IrIn3 (space group P42/mnm), (111) surface, ending in 2 In over Ir / r²SCAN / work function: 4.31 eV
tetragonal Sr₇Bi₃O₂ (space group I4/mmm, no. 139) / PBEsol with spin–orbit coupling / TCR at 300 K: 0.35 % per K / electrical resistivity at 77 K: 18 μΩ·cm / 8 nm wire resistivity at 300 K along the best of three axes: 110 μΩ·cm / current-weighted carrier mean free path ℓ (300 K): 6.3 nm / Drude relaxation time at 300 K: 15 fs / electronic thermal conductivity LσT at 300 K (Wiedemann–Franz): 8.3 W m-1 K-1
monoclinic Sr₅CaO₆ (space group C2/m, no. 12), at 600 K / r²SCAN / grain-interior phonon thermal conductivity parallel to a at 100 nm grain size: 2.3 W m-1 K-1 / κL along b in a single 100 nm grain: 2.3 W m-1 K-1 / κL ∥ c (within one 100 nm grain): 2.3 W m-1 K-1
V3C2 (space group R-3c) / r²SCAN / high-energy cut-off of the phonon spectrum: 89 meV
rhombohedral GaRuF₆ (space group R3̄, no. 148), at 600 K / r²SCAN / wavenumber below which vibrational modes carry 50% of the heat current: 73 cm⁻¹ / wavenumber below which vibrational modes carry 90% of the heat current: 191 cm⁻¹
orthorhombic VCr₂Pd (space group Ama2, no. 40) / PBEsol+DMFT / long-time d-shell moment in the paramagnet (maximum over sites): 0.820 μB / max. d-shell μ_inst: 2.237 μB / mass enhancement m*/m: 1.673
η2-CuAl (space group C2/m), Cu migration by the vacancy mechanism, path: the easiest / r²SCAN on a learned potential's paths / diffusion energy barrier: 1.47 eV
rock-salt CdS (space group Fm-3m), +4.5% uniaxial strain along [001] / PBEsol+D3(BJ) / average volume per atom: 19.4 Å³ per atom [experiment: unstrained CdS (F-43m): volume = 24.81 Å³/atom (diffraction)]